crystal  space group  system  method  remark  result  experiment
MnB4O5N2  Imm2  -  r2SCAN meta-GGA  -  modulus of elasticity in shear 201 GPa; Young's modulus 488 GPa  -
K2RhS2  Immm  double counting: following, kelvin: 600  PBEsol+DMFT at 600 K, paramagnetic  -  PM-phase electronic gap within DMFT 0.0 eV; DFT+DMFT mass enhancement factor 1.7; DMFT electronic specific heat coefficient per formula unit 10.8 mJ/(mol K²); maximum single-axis long-lived local moment of the paramagnetic phase from DMFT 0.4 μ_B; largest instantaneous local magnetic moment along one axis from DMFT 1.22 μ_B  -
rock-salt TiC  -  -  DFT (PBEsol)  -  density of electronic states g(E) within roughly 0.2 eV on either side of the Fermi level 0.151 states/eV per atom; mean Fermi velocity ⟨v_F⟩ 5.560 10⁵ m/s; Voigt–Reuss–Hill shear modulus 190.9 GPa; isotropic Young's modulus in the Voigt–Reuss–Hill (VRH) scheme 462.3 GPa; elastic modulus C11 557.2 GPa; elastic modulus C12 121.3 GPa  shear modulus 182 GPa (cubic, polycrystal, 293 K), Young's modulus 430 GPa (298 K), C11 500 GPa (cubic, single crystal, 298 K), C12 110 GPa (single crystal)
NaTlF4  I41/amd, tetragonal  -  r2SCAN meta-GGA  -  atomic volume 13 A^3/atom  -
Ba3CaSi2  P21/m  -  DFT (PBE)  -  formation energy -0.4 eV per atom  -
SiPN3  C2/m, monoclinic  -  r2SCAN meta-GGA  -  calculated band-gap energy 2.3 eV  -
SrHfO3  Amm2, orthorhombic  -  DFT (PBE)  doubtful  atomic volume 14 A^3/atom  -
ordered Hf0.5Zr0.5Se3  Pm, monoclinic  -  DFT-LDA  -  density of electronic states g(E) within roughly 0.2 eV on either side of the Fermi level 0.160 states/eV per atom  -
Ba2HfO4  I4/mmm, tetragonal  -  HSE06 hybrid DFT  -  formation energy -3.2 eV per atom  -
gamma-InSe  -  nanosheet, 3 layers  PBE+D3(BJ)  -  cleavage energy 0.3 J/m^2  -
B2 AuZn  -  +1.6% biaxial strain in the (001) plane  DFT (PBEsol)  -  basal-plane resistivity scaling figure of merit (ρ_0λ) 8.115 10⁻¹⁶ Ω m²; c-axis resistivity–mean free path product 8.072 10⁻¹⁶ Ω m²; mean in-plane stress σ_∥ (positive = tensile) 0.875 GPa  -
ordered Ga0.5Al0.5P  P3m1, trigonal  at 2 GPa  DFT (PBEsol)  -  frequency of the lowest Γ-point optical mode (negative values denote imaginary frequencies) 82.70 cm-1; lattice thermal conductivity at 300 K, averaged over x, y and z 51.68 W/m·K; κ_L perpendicular to c at 300 K 55.85 W/m·K; κ_L,c(300 K) 43.34 W/m·K; κ_l,avg (300 K, no isotope scattering) 52.99 W/m·K  -
VMoBr6  P42/m, tetragonal  -  r2SCAN meta-GGA  -  formation energy -1.0 eV per atom  -
AlTiO3I  R-3  -  r2SCAN meta-GGA  -  formation energy -2.8 eV per atom  -
CsMn3O6  Cm, monoclinic  -  r2SCAN meta-GGA  -  crystallographic density D_x 4.24 g/cm³; energy above the convex hull of competing phases -12 meV atom⁻¹; energy of cohesion 4.82 eV per atom  -
defect chalcopyrite HgGa2Te4  I-4  -  DFT (PBEsol)  -  effective mass of electrons 0.08 m0  -
MgAuIn  F-43m, cubic  -  r2SCAN meta-GGA  -  formation energy -0.5 eV per atom  -
YAl2  P63/mmc, hexagonal  -  DFT (PBEsol)  -  crystallographic density D_x 3.98 g/cm³; Fermi-level density of states 0.66 per eV per atom  YAl2 (Fd-3m): density 3.933 g/cm³ (X-ray density)
β-AgIO3  -  orbitals: Ag I O  r2SCAN+D4  -  calculated difference between the minimum direct gap and the fundamental band gap of the freestanding monolayer 0.10 eV; isolated-layer ionization energy IE (work function if metallic) 5.85 eV; vacuum level offset ΔE_vac between the two sides of an isolated layer 0.00 eV; calculated ΔE_g (free-standing 1L − bulk) 0.29 eV; 2D magnetization M_2D of a freestanding layer 0 μB per nm²  -
Ba2Ca2Fe4O9  I4/mmm, tetragonal  -  r2SCAN meta-GGA  -  formation energy -2.3 eV per atom  -
ordered Hf0.25Zr0.75N  I4/mmm, tetragonal  -  DFT (PBE)  -  atomic volume 12 A^3/atom  -
Zr3WN4  Pm-3m, cubic  -  DFT (PBEsol)  -  density of electronic states g(E) within roughly 0.2 eV on either side of the Fermi level 0.464 states/eV per atom; Voigt–Reuss–Hill shear modulus 147.6 GPa; isotropic Young's modulus in the Voigt–Reuss–Hill (VRH) scheme 377.6 GPa; elastic modulus C11 592.0 GPa; elastic modulus C12 130.6 GPa; elastic modulus C44 108.6 GPa  -
wurtzite GaN  -  -  DFT (PBEsol)  -  compression modulus 189 GPa  bulk modulus 187 GPa (wurtzite, bulk material, high-pressure X-ray diffraction)
ZnVO3  Pnma  -  r2SCAN meta-GGA  -  crystallographic density D_x 4.74 g/cm³; energy above the convex hull of competing phases 36 meV atom⁻¹; energy of cohesion 5.14 eV per atom  -
Ca–ZnS–Si(110) junction with 2 atomic planes of ZnS  -  -  Ours   (LDA)  -  electron barrier Φ_e 0.634 eV; log10 of the mid-gap state density 13.50 per eV and cm²; work of separation per unit area 1.19 J/m^2  -
U4As3N4  Amm2, orthorhombic  -  r2SCAN meta-GGA  -  atomic volume 18 A^3/atom  -
TlZrTe2  P63/mmc, hexagonal  -  r2SCAN meta-GGA  -  modulus of elasticity in shear 17 GPa; Young's modulus 44 GPa  -
Rb2O  Pnma, orthorhombic  -  r2SCAN+rVV10  -  formation energy -1.1 eV per atom  Rb2O (Fm-3m): formation enthalpy -339 kJ/mol (298 K, Kubaschewski thermochemical tables)
NiCoSi2  P4/mmm  on the lattice of RuCoSi2  r2SCAN meta-GGA  -  basal-plane resistivity scaling figure of merit (ρ_0λ) 8.166 10⁻¹⁶ Ω m²; c-axis resistivity–mean free path product 10.74 10⁻¹⁶ Ω m²  -
KCu2TaSe4  Ama2, orthorhombic  -  r2SCAN+rVV10  -  formation energy -0.8 eV per atom  -
theta-TaN  -  +0.75% uniaxial strain along [1-100]  DFT (PBEsol)  -  frequency of the lowest Γ-point optical mode (negative values denote imaginary frequencies) 524.3 cm-1  -
ScSe  P63/mmc, hexagonal  on the lattice of ScTe  r2SCAN meta-GGA  -  compression modulus 27 GPa  -